Computed values

Q: What does r²SCAN give for triclinic Th9PaO20 (space group P-1, triclinic)?
A: The absolute local spin moment on Pa including SOC is 0.67 μB and the net spin magnetic moment including spin–orbit interaction is 0.91 μB per formula unit.

Q: What does r2SCAN+U+rVV10 give for monoclinic Tl2Co3Br8 (space group C2/m, monoclinic)?
A: The absolute local spin moment on Co including SOC is 2.66 μB.

Task: estimate the BLYP result for WC-type MoP ((11-20)-plane biaxial strain: +1%).
Answer: cell volume per atom 15.5 A^3/atom
In the lab, unstrained MoP (P-6m2) shows a volume of 14.35 Å³/atom (diffraction).

Task: estimate the r²SCAN result for monoclinic FeNi (space group C2/m, monoclinic).
Answer: average net Bader charge per Fe atom 0.29 e and average net Bader charge per Ni atom -0.29 e

Q: What does r2SCAN with HSE06 band edges give for interstitial S (S_i) in 8H-ZnS (space group P6_3mc, hexagonal) (remark: further charges may be stable)?
A: The ZPL energy for hole capture by the -2 charge state is 2.60 eV, the Franck-Condon shift dFC for capture of a hole by a center of charge -2 is 0.94 eV, the avg. phonon energy (h⁺ capture at q = -2) is 22 meV, the Huang–Rhys factor S (lower bound, hole capture, q = -2) is 43.3, the classical NMP hole-capture barrier (initial charge state -2) is 0.73 eV and the emission peak energy for radiative hole capture in charge state -2 is 1.66 eV.

Task: estimate the r²SCAN result for orthorhombic LaMn2SiN (space group Cmcm, orthorhombic) (at T = 300 K).
Answer: heat-carrier mean free path (median) 70 nm, median heat-carrier speed 3.0 km/s and median τph (heat carriers) 21 ps

Task: estimate the r²SCAN result for orthorhombic Cu5As (space group Cmme, orthorhombic).
Answer: Re(ε) at 633 nm -14 and imaginary permittivity ε″ at 633 nm 20

Task: estimate the r2SCAN+rVV10 result for In2BiAs (space group I-42d).
Answer: degree of elongation of the equilibrium particle shape 1, flatness of the Wulff construction 1, fractional area of the dominant set of symmetry-equivalent faces on the Wulff polyhedron 60 %, weighted surface energy γ̄ (Wulff shape) 0.54 J m-2, nanoparticle formation energy (size 5 nm) -0.037 eV/atom and Wulff shape sphericity Ψ 0.92